First-principles data

## As3SeI7 [#8]
r²SCAN+rVV10 results
computed direct band gap: 1.70 eV
computed band-gap energy (incl. SOC): 1.38 eV

## Sc6TeO12 [#148]
hybrid DFT (HSE06) results
computed direct band gap: 5.47 eV
computed band-gap energy (incl. SOC): 5.47 eV

## Fr2AgCmCl6 [#225]
hybrid DFT (HSE06) results
computed direct band gap: 5.40 eV
computed band-gap energy (incl. SOC): 4.49 eV

## C8H3BrO4Zn [P21/c]
hybrid DFT (HSE06) results
computed direct band gap: 4.26 eV
computed band-gap energy (incl. SOC): 4.20 eV

## Zn4(NH2)4ClF3 [#8]
DFT (r2SCAN) results
computed direct band gap: 3.82 eV

## C8H7CuIN3 [#2]
hybrid DFT (HSE06) results
computed direct band gap: 2.67 eV
computed band-gap energy (incl. SOC): 2.57 eV
computed minimum direct band gap with spin-orbit coupling: 2.62 eV

## Cu2ZnSiSe4 (copper zinc silicon selenide) [#31]
hybrid DFT (HSE06) results
computed direct band gap: 1.73 eV
lab value: smallest direct gap 2.35 eV (wurtz-stannite, 300 K)

## In2GeSe [#122]
r²SCAN+rVV10 results
computed direct band gap: 0.22 eV

## FeGa3N4 [#156]
hybrid DFT (HSE06) results
computed direct band gap: 2.86 eV

## WSi2P2 [P63/mmc]
hybrid DFT (HSE06) results
computed direct band gap: 0.68 eV
computed band-gap energy (incl. SOC): 0.38 eV

## C17H14S [P-1]
hybrid DFT (HSE06) results
computed direct band gap: 4.18 eV
computed band-gap energy (incl. SOC): 4.00 eV

## Mn3Si2Se6 [P-31c]
hybrid DFT (HSE06) results
computed direct band gap: 2.39 eV

## Ca2Al2O5 [Ima2]
hybrid DFT (HSE06) results
computed direct band gap: 5.33 eV

## InSnF3 [Cm]
hybrid DFT (HSE06) results
computed direct band gap: 3.44 eV
computed band-gap energy (incl. SOC): 2.45 eV
computed minimum direct band gap with spin-orbit coupling: 3.39 eV

## Tl3Bi3PuS8 [R-3m]
hybrid DFT (HSE06) results
computed direct band gap: 1.17 eV

## K2PbCeS4 [P2/m]
hybrid DFT (HSE06) results
computed direct band gap: 1.48 eV
computed band-gap energy (incl. SOC): 1.25 eV
computed minimum direct band gap with spin-orbit coupling: 1.36 eV

## La2TiPdAs2O2 [P-4m2]
hybrid DFT (HSE06) results
computed direct band gap: 0.82 eV
computed band-gap energy (incl. SOC): 0.60 eV

## CaLaMo2O6 [#6]
hybrid DFT (HSE06) results
computed direct band gap: 1.44 eV

## C6H9ClN2O2 [#15]
hybrid DFT (HSE06) results
computed direct band gap: 5.52 eV
computed band-gap energy (incl. SOC): 5.46 eV

## KCmS4 [#125]
DFT (r2SCAN) results
computed direct band gap: 2.09 eV

## Ruddlesden–Popper Sr3Ti2O7 [#139]
HSEsol results
computed direct band gap: 3.74 eV

## Ca2Ta2VO8 [#15]
hybrid DFT (HSE06) results
computed direct band gap: 2.74 eV
computed band-gap energy (incl. SOC): 2.68 eV

## CsSr2AtO6 [R3]
hybrid DFT (HSE06) results
computed direct band gap: 2.90 eV
computed band-gap energy (incl. SOC): 2.89 eV
computed minimum direct band gap with spin-orbit coupling: 2.95 eV

## Gd4Sc4W3MoO24 [P1]
hybrid DFT (HSE06) results
computed direct band gap: 4.26 eV

## TlAlF4 (thallium tetrafluoroaluminate) [#15]
hybrid DFT (HSE06) results
computed direct band gap: 5.60 eV
computed band-gap energy (incl. SOC): 5.27 eV
computed minimum direct band gap with spin-orbit coupling: 5.37 eV

## Ag4SiSe4 [#8]
hybrid DFT (HSE06) results
computed direct band gap: 1.41 eV
computed band-gap energy (incl. SOC): 0.95 eV

## Ba4AgCuO6 [#63]
r²SCAN+U results
computed direct band gap: 1.44 eV

## OsICl6 [C2/m]
hybrid DFT (HSE06) results
computed direct band gap: 1.29 eV

## Ca3Al2TiSi3O13F2 [#2]
hybrid DFT (HSE06) results
computed direct band gap: 4.92 eV
computed band-gap energy (incl. SOC): 4.89 eV

## C18H12N4 [#2]
hybrid DFT (HSE06) results
computed direct band gap: 2.16 eV
computed band-gap energy (incl. SOC): 2.16 eV

## B1 lithium chloride
HSE06+D3 results
computed direct band gap: 8.23 eV
lab value: band gap 9.4 eV

## Bi4GeS7 [P-3m1]
hybrid DFT (HSE06) results
computed direct band gap: 1.26 eV
computed band-gap energy (incl. SOC): 0.67 eV
computed minimum direct band gap with spin-orbit coupling: 0.67 eV